We ran r2SCAN on Ce₅Y₂O₁₃ (R3m, No. 160) and found that its formation energy is -3.7 eV/atom.
We ran r2SCAN on CaAu₄ZnIn (I4̄m2, No. 119) and found that its formation energy is -0.5 eV/atom.
We ran PBEsol on Y₅ScN₄ (C2/m, No. 12) and found that its formation energy is -1.5 eV/atom.
When KNa2PO4 (Pna21) is calculated with r2SCAN, the formation energy is -2.4 eV/atom.
When LaNb₇O₁₉ (P321, No. 150) is calculated with r²SCANh, the formation energy is -3.0 eV/atom.
When BiScO₃ (Pna2₁, No. 33) is calculated with HSE06, the formation energy is -2.4 eV/atom.
When Ru₂Mo₂Si₃Ge (P4mm, No. 99) is calculated with PBEsol, the formation energy is -0.4 eV/atom.
We ran r2SCAN on NiFe2O4 (P4122) and found that its formation energy is -1.6 eV/atom. Measurements on NiFe2O4 (alloy, Fd-3m) find a formation enthalpy of -1071 kJ/mol (298.15 K, assessed experimental thermochemistry).
We ran HSE06 on CdIn₄P₄Se (R3m, No. 160) and found that its formation energy is -0.4 eV/atom.
When Na2SnGeSe4 (Pmn21) is calculated with r²SCAN+rVV10, the formation energy is -0.7 eV/atom.
We ran r2SCAN on Ag₄SnSb (P4/mmm, No. 123) and found that its formation energy is 0.1 eV/atom.
When sulvanite-type Cu₃NbS₄ is calculated with PET-OMat-S+D3(BJ) (machine-learned potential), the formation energy is -0.6 eV/atom.